| Crystal | Symmetry | System | Method | Remark | Result | experiment |
|---|---|---|---|---|---|---|
| rutile SnO2 | P42/mnm, No. 136 | - | PBEsol | - | lowest optical phonon frequency at Γ (imaginary shown as negative) 102.8 cm⁻¹; Tr(κL)/3 at 300 K 38.78 W/m-K; κph(300 K) perpendicular to the c axis 32.32 W/m-K; κL,c(300 K) 51.69 W/m-K; lattice thermal conductivity (κxx + κyy + κzz)/3 at 300 K with one isotope per element 40.92 W/m-K | thermal conductivity = 30.4 W/(m K) (328 K), thermal conductivity = 55 W/(m K) (rutile, in the basal plane), thermal conductivity = 98 W/(m K) (along c, 300 K) |
| monoclinic PtSrBaCl | P21/m, No. 11 | - | r2SCAN | - | lowest optical phonon frequency at Γ (imaginary shown as negative) 42.30 cm⁻¹ | - |
| Mn3Fe2Ge3O12 | Ia-3d | at 300 K | r2SCAN+U | - | 50% thermal conductivity accumulation frequency at 100 nm grain size 79 cm⁻¹; 90% thermal conductivity accumulation frequency at 100 nm grain size 361 cm⁻¹ | - |
| rhombohedral La2Ge2Te | R-3m, No. 166 | - | PET-OMAD-S (machine-learned potential) | - | G_Hill 15.93 GPa; modulus of elasticity (Hill average) 43.78 GPa; c11 77.80 GPa; c12 52.19 GPa; c13 43.72 GPa; c33 88.03 GPa | - |
| orthorhombic RuRhO4 | Cmmm, No. 65 | 99Ru Mössbauer parameters | r2SCAN | - | Ru IS vs. Ru metal -0.10 mm/s; e²qQ for Ru -1.21 mm/s; Vzz at the Ru nucleus -15.7 ×10²¹ V/m²; electric field gradient asymmetry η at the ruthenium nucleus 0.67 | - |
| cubic GaAgZnCa | F-43m, No. 216 | on the lattice of CaMgAgGa | MS2 | - | D(E) averaged from about 0.2 eV below to about 0.2 eV above EF 0.432 states/eV per atom; mean carrier speed at the Fermi energy 7.921 10⁵ m/s | - |
| Sr2Ca2SiGe | Imma | +1.5% biaxial strain in the (001) plane | r2SCAN | - | mean atomic volume 32.1 Å³ per atom | - |
| C4H4TlI3N2 | P-1 | - | PBE0+SOC | - | computed direct band gap 3.449 eV | - |
| rhombohedral TaSeS | R3m, No. 160 | - | r2SCAN+rVV10 | - | formation energy per atom -1.07 eV/atom | - |
| TlInPaBr6 | P-31c | - | r2SCAN+rVV10 | - | net magnetization 0.11 μB/atom | - |
| Ti2CAs | R3m | - | r2SCAN | - | ρab (phonon-limited, 300 K) 37.68 μΩ cm; phonon-limited electrical resistivity ρc at 300 K 30.08 μΩ cm; electron-phonon coupling constant λ 0.693; mean free path of electrons at 300 K 3.105 nm | - |
| Pb2ZrTiO6 | R3m | Mo on Pb's site, site 3a at 0 0 0 | r2SCAN with HSE06 band edges | - | ZPL for capture of a valence-band hole (initial charge state +2) 1.95 eV; peak emission energy Eem for hole capture at charge +2 (if radiative) 0.69 eV; emission FWHM at 300 K for hole capture in charge state +2 0.68 eV | - |
| tetragonal Ga2MgSiAs4 | I-42m, No. 121 | Si_{Ga}, in the growth that favours it most | r2SCAN with HSE06 band edges | - | defect formation energy ΔHD,q (q = +1, EF = EV) -0.42 eV; defect formation energy ΔHD,q (q = 0, EF = EV) 1.12 eV; defect formation energy ΔHD,q (q = -1, EF = EV) 3.06 eV | - |
| SrCd2MnF8 | I-4 | - | r2SCAN+U | - | avg. spin mag. moment per Mn (own + induced) 5 Bohr magnetons | - |
| orthorhombic PdLi2Au4 | Immm, No. 71 | - | r2SCAN | - | D(E) averaged from about 0.4 eV below to about 0.4 eV above EF 0.285 states/eV per atom; G_Hill 31.61 GPa; modulus of elasticity (Hill average) 86.35 GPa; energy of mixing ΔE_mix (reference states: Au4Li3 and Au4Pd3, both in space group Immm) -21.84 meV per atom; Poisson's ratio (Voigt–Reuss–Hill average) 0.366; longitudinal wave speed cL in a polycrystal 3.329 km/s | - |
| ZrPtSn | F-43m | - | r2SCAN | - | net magnetization 0.00 μB/atom | - |
| orthorhombic V2CuO6 | Cmmm, No. 65 | (001) surface | r2SCAN | - | surface energy per unit area 0.35 J/m^2 | - |
| cubic zinc gallate (100) on a cubic potassium hydride (100) substrate | - | - | r2SCAN+rVV10 with HSE06 band edges | - | hole barrier from ZnGa2O4 into KH -1.89 eV; electron barrier from KH into ZnGa2O4 -1.98 eV | - |
| orthorhombic Al4NAs3 | Pmm2, No. 25 | - | r2SCAN | - | D(E) averaged from about 0.2 eV below to about 0.2 eV above EF 0.021 states/eV per atom | - |
| tetragonal Al2SiTe | I-42d, No. 122 | Te_{Si} | r2SCAN+rVV10 with HSE06 band edges | further charges may be stable | (+2/+1) thermodynamic transition level above the valence band edge 1.44 eV; (+2/+1) thermodynamic transition level below the conduction band edge 0.14 eV; (+1/0) thermodynamic transition level above the valence band edge 1.55 eV; (+1/0) thermodynamic transition level below the conduction band edge 0.03 eV | - |
| trigonal WO3N2H4 | P3221, No. 154 | - | r2SCAN+U+rVV10 | - | shear modulus 22.7 GPa; modulus of elasticity 56.8 GPa; Poisson coefficient 0.25; density 5.00 g/cm³; bulk modulus 38.1 GPa; universal elastic anisotropy (AU) 1.4 | - |
| AlB2-type YB2 | - | at 300 K | r2SCAN | - | median mean free path of heat carriers 150 nm; median heat-carrier speed 4.3 km/s; median relaxation time of heat-carrying phonons 33 ps | - |
| tetragonal Al2Ir3Mo | P4/mmm, No. 123 | (101) surface, 13.8 Å film | PBEsol+DMFT | - | largest paramagnetic-state d-shell local moment at long times 0.169 Bohr magnetons; maximum short-time (τ = 0) d-shell moment 1.783 Bohr magnetons; ratio of the quasiparticle effective mass to the band mass 1.051 | - |
| orthorhombic HgGdRbSe3 | Cmcm, No. 63 | - | r2SCAN+rVV10 | - | E_hull 4 meV per atom; cohesive energy of the solid 3.75 eV/atom; density 6.37 g/cm³; DFT+SOC formation energy -1.427 eV/atom | - |